Simulation summary

N (C2/m), at 2 GPa; HSE06+BSE; binding energy of the lowest Q = 0 exciton: 5.433 eV; energy of the first bright exciton: 7.505 eV; index of refraction at 589 nm (excitons included): 1.486 [measured: N2 (solid) at ambient pressure: refractive index = 1.22 (at 488 nm, 60 K)]
CHCl3 (trichloromethane) (P6_3, No. 173), at 3 GPa; HSE06+BSE; binding energy of the lowest Q = 0 exciton: 2.337 eV; energy of the first bright exciton: 4.858 eV; index of refraction at 589 nm (excitons included): 1.827
AuCsC2 (P4/mmm, No. 123); HSE06+BSE; binding energy of the lowest Q = 0 exciton: 0.745 eV; energy of the first bright exciton: 2.341 eV
C3H9ClSi (P2_1/m, No. 11), strained +5.4% in shear between [001] and [010]; HSE06+BSE; binding energy of the lowest Q = 0 exciton: 1.542 eV; energy of the first bright exciton: 6.092 eV; index of refraction at 589 nm (excitons included): 1.668
CaCN2 (R-3m); HSE06+BSE; binding energy of the lowest Q = 0 exciton: 1.335 eV; index of refraction at 589 nm (excitons included): 1.901
Ag2BaGeCl6 (R3); HSE06+BSE; binding energy of the lowest Q = 0 exciton: 0.840 eV; energy of the first bright exciton: 3.481 eV; index of refraction at 589 nm (excitons included): 2.046
SnO2 (stannic oxide) (Cc, No. 9); HSE06+BSE; binding energy of the lowest Q = 0 exciton: 1.176 eV; index of refraction at 589 nm (excitons included): 1.951 [measured: SnO2 (P42/mnm): exciton binding = 0.03 eV (from the exciton spectra); SnO2 (rutile, P42/mnm): refractive index = 2 (approximate)]
C8H2Br4O4 (C2/m, No. 12); HSE06+BSE; binding energy of the lowest Q = 0 exciton: 1.483 eV; energy of the first bright exciton: 2.986 eV; index of refraction at 589 nm (excitons included): 1.993
double perovskite TaLa2LiO6, at 12 GPa; HSE06+BSE (remark: doubtful); binding energy of the lowest Q = 0 exciton: 0.669 eV; energy of the first bright exciton: 5.061 eV; index of refraction at 589 nm (excitons included): 2.223
AlB7N8 (P3m1, No. 156), +0.5% biaxial strain parallel to (0001); HSE06+BSE; binding energy of the lowest Q = 0 exciton: 0.823 eV; energy of the first bright exciton: 5.389 eV; index of refraction at 589 nm (excitons included): 2.153
SeOF2 (selenium oxydifluoride) (P2_1/m, No. 11), at 2 GPa; HSE06+BSE; binding energy of the lowest Q = 0 exciton: 2.800 eV; energy of the first bright exciton: 2.841 eV; index of refraction at 589 nm (excitons included): 1.758
MgRb2CsI5 (Immm, No. 71); HSE06+BSE; binding energy of the lowest Q = 0 exciton: 0.725 eV; index of refraction at 589 nm (excitons included): 2.026
C5H13Cl3N2Zn (P2_1, No. 4), at 8 GPa; HSE06+BSE; binding energy of the lowest Q = 0 exciton: 1.220 eV; energy of the first bright exciton: 5.976 eV; index of refraction at 589 nm (excitons included): 1.855
LuNbO4 (I41/a), on the lattice of LuBiO4; HSE06+BSE (remark: doubtful); binding energy of the lowest Q = 0 exciton: 1.085 eV; energy of the first bright exciton: 4.721 eV; index of refraction at 589 nm (excitons included): 2.138
Ti2Al2O7 (C2/c, No. 15); HSE06+BSE; binding energy of the lowest Q = 0 exciton: 1.554 eV; energy of the first bright exciton: 3.921 eV; index of refraction at 589 nm (excitons included): 2.031
hexagonal dilithium peroxide, +1.6% biaxial strain parallel to (0001); HSE06+BSE; binding energy of the lowest Q = 0 exciton: 2.568 eV; energy of the first bright exciton: 3.598 eV
CsRbHOCl (P1); G0W0+BSE; binding energy of the lowest Q = 0 exciton: 1.075 eV; energy of the first bright exciton: 5.016 eV; index of refraction at 589 nm (excitons included): 1.623
ZrSrTeO6 (P312, No. 149), at 6 GPa; HSE06+BSE; binding energy of the lowest Q = 0 exciton: 0.666 eV; reflectance (589 nm): 11.05 %; optical constant n at 589 nm: 1.996
VY2PO8 (I-4m2, No. 119); HSE06+BSE; binding energy of the lowest Q = 0 exciton: 1.529 eV; energy of the first bright exciton: 3.483 eV; index of refraction at 589 nm (excitons included): 1.892
C4F6 (R-3m, No. 166), at 1.5 GPa; HSE06+BSE; binding energy of the lowest Q = 0 exciton: 4.562 eV; energy of the first bright exciton: 6.252 eV; index of refraction at 589 nm (excitons included): 1.517
w-boron nitride (P6_3mc, No. 186); HSE06+BSE; binding energy of the lowest Q = 0 exciton: 0.591 eV; energy of the first bright exciton: 9.415 eV; index of refraction at 589 nm (excitons included): 2.198 [measured: BN (4-coordinated): refractive index = 2.117 (at 589 nm); BN (hexagonal, P63/mmc): exciton binding energy = 130 meV]
ScBr3 (scandium tribromide) (R-3, No. 148); G0W0+BSE; binding energy of the lowest Q = 0 exciton: 0.973 eV; energy of the first bright exciton: 4.997 eV; index of refraction at 589 nm (excitons included): 2.029
ScLuB2O6 (R-3, No. 148), -1% [0001] uniaxial strain; HSE06+BSE (remark: doubtful); binding energy of the lowest Q = 0 exciton: 0.971 eV; energy of the first bright exciton: 5.634 eV; index of refraction at 589 nm (excitons included): 1.917
Cl (elemental chlorine) (Cmce, No. 64), at 4 GPa; HSE06+BSE; binding energy of the lowest Q = 0 exciton: 1.917 eV; energy of the first bright exciton: 3.584 eV